Simulation summary

* CoTiCl6 (R-3), on the lattice of MnTiCl6: DFT-PBEsol reflectivity at 589 nm 22.58 %, RI at 589 nm 2.488, Im(ñ) at 589 nm 0.830, RI at 193 nm 1.728, Im(ñ) at 193 nm 0.462
* ZnCdSiO$_{4}$ (#10): HSE06+BSE reflectivity at 589 nm 12.22 %, RI at 589 nm 2.075
* Al$_{2}$MgO$_{4}$ spinel (#227), uniaxial [111] strain of +1.5%, laterally clamped: r2SCAN-L reflectivity at 589 nm 7.038 %, RI at 589 nm 1.722, Im(ñ) at 589 nm 0.000, RI at 193 nm 1.964, Im(ñ) at 193 nm 0.173 [experiment: unstrained Al2MgO4 (Fd-3m): refractive index = 1.718 (powder, at 589 nm, grain immersion)]
* Ga$_{5}$FeTa (#123), -2.25% biaxial (001) strain at constant perpendicular cell length: optPBE-vdW reflectivity at 589 nm 51.48 %, RI at 589 nm 3.347, Im(ñ) at 589 nm 2.949, RI at 193 nm 1.478, Im(ñ) at 193 nm 3.173